Simulation summary

## rhombohedral magnesium sulfide (MgS) (space group R3m, #160)
DFT (PBEsol) results
orientation-averaged linear thermal expansion coefficient αL(300 K): 4.915 ×10⁻⁶ K⁻¹
Grüneisen constant γ at room temperature: 0.531
isobaric heat capacity at room temperature: 43.96 J/(mol K)
absolute entropy at 298.15 K: 51.08 J/(mol K)
lab value: MgS (Fm-3m): heat capacity = 45.6 J/(mol K) (298.15 K, evaluated compilation); MgS (cubic, Fm-3m): linear thermal expansion coefficient = 14.6 10⁻⁶/K, standard entropy = 50.3 J/(mol K) (298 K)

## B2 TiRu
DFT (PBEsol) results
orientation-averaged linear thermal expansion coefficient αL(300 K): 6.377 ×10⁻⁶ K⁻¹
Grüneisen constant γ at room temperature: 1.672
isobaric heat capacity at room temperature: 46.16 J/(mol K)
absolute entropy at 298.15 K: 52.36 J/(mol K)

## monoclinic Ca2Mg3CdSb4 (space group Cm, #8)
PET-OMAD-S (machine-learned potential) results
orientation-averaged linear thermal expansion coefficient αL(300 K): 16.45 ×10⁻⁶ K⁻¹
Grüneisen constant γ at room temperature: 1.406
isobaric heat capacity at room temperature: 243.3 J/(mol K)
absolute entropy at 298.15 K: 386.5 J/(mol K)

## rock-salt HfC (space group Fm-3m)
PET-OMAD-S (machine-learned potential) results
orientation-averaged linear thermal expansion coefficient αL(300 K): 6.648 ×10⁻⁶ K⁻¹
Grüneisen constant γ at room temperature: 1.744
isobaric heat capacity at room temperature: 38.72 J/(mol K)
absolute entropy at 298.15 K: 41.56 J/(mol K)
lab value: linear thermal expansion coefficient = 6.59 10⁻⁶/K (fcc), heat capacity = 34.2 J/(mol K) (293 K), standard entropy = 9.85 cal/(mol K) (298 K)

## tetragonal zircon bismuth vanadate (BiVO4) (space group I4_1/amd, #141)
r2SCAN meta-GGA results
orientation-averaged linear thermal expansion coefficient αL(300 K): 8.263 ×10⁻⁶ K⁻¹
linear thermal expansivity normal to the c-axis at room temperature: 5.663 ×10⁻⁶ K⁻¹
linear thermal expansion coefficient parallel to the c axis at room temperature: 13.46 ×10⁻⁶ K⁻¹
Grüneisen constant γ at room temperature: 1.356
isobaric heat capacity at room temperature: 116.64 J/(mol K)
absolute entropy at 298.15 K: 143.10 J/(mol K)
lab value: BiVO4 (monoclinic, C2/c): linear thermal expansion coefficient = 4.664 10⁻⁶/K (ceramic, 298 to 508 K, dilatometry)

## monoclinic SrCa3N2Br2 (space group Pm, #6)
PET-OMAD-S (machine-learned potential) results
orientation-averaged linear thermal expansion coefficient αL(300 K): 16.92 ×10⁻⁶ K⁻¹
Grüneisen constant γ at room temperature: 1.534
isobaric heat capacity at room temperature: 186.56 J/(mol K)
absolute entropy at 298.15 K: 246.56 J/(mol K)

## tetragonal Cu5PdSn2 (space group I4/mmm, #139)
PET-OMAD-S (machine-learned potential) results
orientation-averaged linear thermal expansion coefficient αL(300 K): 14.53 ×10⁻⁶ K⁻¹
Grüneisen constant γ at room temperature: 1.948
isobaric heat capacity at room temperature: 197.92 J/(mol K)
absolute entropy at 298.15 K: 321.12 J/(mol K)

## B2 ruthenium aluminide (RuAl) (space group Pm-3m, #221)
DFT (PBEsol) results
orientation-averaged linear thermal expansion coefficient αL(300 K): 7.907 ×10⁻⁶ K⁻¹
Grüneisen constant γ at room temperature: 1.837
isobaric heat capacity at room temperature: 45.86 J/(mol K)
absolute entropy at 298.15 K: 50.56 J/(mol K)

## tetragonal Zr4Si4Se3S (space group I4mm, #107)
DFT (PBEsol) results
orientation-averaged linear thermal expansion coefficient αL(300 K): 8.185 ×10⁻⁶ K⁻¹
Grüneisen constant γ at room temperature: 1.310
isobaric heat capacity at room temperature: 271.9 J/(mol K)
absolute entropy at 298.15 K: 310.2 J/(mol K)

## monoclinic Nb4As3P (space group C2, #5)
r2SCAN meta-GGA results
orientation-averaged linear thermal expansion coefficient αL(300 K): 6.180 ×10⁻⁶ K⁻¹
Grüneisen constant γ at room temperature: 1.495
isobaric heat capacity at room temperature: 181.92 J/(mol K)
absolute entropy at 298.15 K: 207.60 J/(mol K)

## TaW2N3 (space group R32)
r2SCAN meta-GGA results
orientation-averaged linear thermal expansion coefficient αL(300 K): 6.424 ×10⁻⁶ K⁻¹
Grüneisen constant γ at room temperature: 2.292
isobaric heat capacity at room temperature: 123.18 J/(mol K)
absolute entropy at 298.15 K: 129.36 J/(mol K)

## monoclinic Cu2Ga2TeSe3 (space group C2, #5)
DFT (PBEsol) results
orientation-averaged linear thermal expansion coefficient αL(300 K): 7.927 ×10⁻⁶ K⁻¹
Grüneisen constant γ at room temperature: 0.910
isobaric heat capacity at room temperature: 190.96 J/(mol K)
absolute entropy at 298.15 K: 298.88 J/(mol K)